Simulation summary

## HKO5Si2 [Pnma]
r2SCAN results
remark: has imaginary modes
most imaginary phonon frequency: -583 cm-1
highest phonon frequency: 1459 cm-1
highest longitudinal phonon frequency at gamma: 1459 cm-1

## amorphous indium zinc aluminum oxide (Zn/(In+Zn+Al) = 0.12, Al/(In+Zn+Al) = 0.07)
r2SCAN+rVV10 results
remark: a learned potential made the glass
Cahill-Pohl minimum thermal conductivity at 300 K: 0.89 W/(m K)
Cahill-Pohl minimum thermal conductivity at high temperature: 1.0 W/(m K)
longitudinal speed of sound: 5.00 km/s
transverse speed of sound: 2.46 km/s

## Ce6PaO12 [R-3]
r2SCAN+U results
mean Bader charge (Ce): 2.19 e
mean Bader charge (Pa): 2.91 e
mean Bader charge (O): -1.34 e

## orthorhombic trinickel boride (011) on a cubic lithium chloride (100) substrate
r2SCAN+rVV10 results
remark: this method failed a lab check: work of separation
work of separation: 0.67 J/m²

## Li2UCl6 [P-31c]
r2SCAN+rVV10 shifted to the HSE06 gap results
refractive index at long wavelengths: 1.75
electronic permittivity: 3.06
refractive index at 589 nm: 1.77
birefringence at long wavelengths: 0.051
birefringence at 589 nm: 0.055
Abbe number: 40

## FeRuSnZr [F-43m]
PBEsol results
remark: without LO-TO splitting
highest zone-center phonon frequency: 225 cm-1

## B19 PtV [Pmma], +0.8% uniaxial strain along [010]
r2SCAN results
lattice constant a: 4.369 Å
lattice constant b: 2.702 Å
lattice constant c: 4.770 Å
density: 14.51 g/cm³
mean distance to the nearest neighbour: 2.665 Å
shortest distance from Pt to its first shell of neighbours: 2.665 Å
measured: PtV (Pmma): a = 4.413, b = 2.693, c = 4.767 Å (X-ray powder diffraction, on the paper's own axes)

## Na2LiNiF6 [I4/mmm]
r2SCAN+U results
nearest neighbours (Ni–F): 1.77 Å
nearest neighbours (Li–F): 1.94 Å
nearest neighbours (Na–F): 2.67 Å

## As4CdMgSi2 [I-4], at 300 K
r2SCAN results
lattice thermal conductivity: 10 W/(m K)
isotopically pure lattice thermal conductivity: 10 W/(m K)
lattice thermal conductivity in 100 nm grains: 3.9 W/(m K)
lattice thermal diffusivity: 6.5 mm²/s
isochoric heat capacity: 1.57 MJ/(m³ K)
heat capacity weighted anharmonic linewidth percent of frequency: 0.73

## TbAg3(CN)6·3H2O [P63/mcm]
r2SCAN+rVV10 shifted to the HSE06 gap results
remark: 4f levels left out
onset of direct absorption at 1 per μm: 3.19 eV
computed onset above band gap: 0.02 eV
onset of direct absorption at 10 per μm: 3.25 eV
direct absorption at 589 nm: 0.00 per μm
efficiency of an ideal solar cell 0.5 μm thick by direct absorption: 2.9 %

## wurtzite AlN, Sc_Al-Ti_Al complex
r2SCAN results
transition level above valence band (+1/0): 3.19 eV
transition level above valence band (0/-1): 4.16 eV

## MgAlBF8 [Cm]
vdW-DF2 results
volume: 13 Å³/atom

## CaI6Sc2 [P-1]
HSE06 results
sizes of the largest moments within atomic spheres (Sc): 0.63 μB

## AgF5Ti [C2/c]
r2SCAN results
elastic constant (C11): 52.3 GPa
elastic constant (C12): -7.3 GPa
elastic constant (C13): 24.1 GPa
elastic constant (C22): 50.3 GPa
elastic constant (C23): -15.2 GPa
elastic constant (C33): 90.2 GPa

## CaLi2O7P2 [R32]
r2SCAN results
field gradient Vzz (Li): 0.36 ×10²¹ V/m²
field gradient's asymmetry (Li): 0.00
quadrupole coupling size (Li): 0.346 MHz
highest NQR line (Li): 0.173 MHz
field gradient Vzz (Ca): -2.49 ×10²¹ V/m²
field gradient's asymmetry (Ca): 0.00

## trigonal BaMg2As2 (0001) on a cubic calcium fluoride (110) substrate, coincidence cell 3
r2SCAN+rVV10 with HSE06 band edges results
valence offset (film less substrate): 6.30 eV
conduction offset (film less substrate): -1.62 eV

## 2H-MoSe2 [P63/mmc]
r2SCAN results
formation energy: -0.8 eV/atom
measured: formation enthalpy = -234.4 kJ/mol (298 K, fluorine combustion calorimetry)

## AlO5SrTa [C2/c]
r2SCAN results
mean electron effective mass: 1.40 m_e

## Ge5Pb3 [Amm2]
PET-OMat-S (machine-learned potential) results
remark: doubtful: it relaxed to a cell whose proportions differ from the given one's by over 8%
formation energy: 0.2 eV/atom

## Al4Mo [Cm], at 300 K
r2SCAN results
frequency below which heat is carried (50%): 73 cm-1
frequency below which heat is carried (90%): 198 cm-1

## ordered GaSb0.125As0.875 [F-43m]
r2SCAN results
mean longitudinal polar phonon: 34 meV

## Ag2HfTe3 (100) [C2/m], outermost layer Ag, subsurface Te, from the bulk band edges
HSE06 results
surface electron affinity: 3.8 eV

## MgO [P42/mnm]
PET-OMat-S (machine-learned potential) results
lowest optical phonon at the zone centre (negative if imaginary): 101.9 cm⁻¹

## RbNaMo3O10 [Pnma]
r2SCAN results
hole mass (along b): 3.1 m_e
hole mass (along c): 24 m_e
hole mass (along a): 43 m_e